{"formula": "ZnSe (F-43m, 8 atoms per cell, diffraction)", "source": "experimental", "unit-cell volume [Å³]": 182}
{"formula": "H4C6BrClO (I41/a, 208 atoms per cell, 150 K, diffraction)", "source": "experimental", "unit-cell volume [Å³]": 2710}
{"formula": "NdB4Ir4 (P42/n, 18 atoms per cell, diffraction)", "source": "experimental", "unit-cell volume [Å³]": 230}
{"formula": "ErBiW2O9 (Pnma, 52 atoms per cell, 293 K, diffraction)", "source": "experimental", "unit-cell volume [Å³]": 717}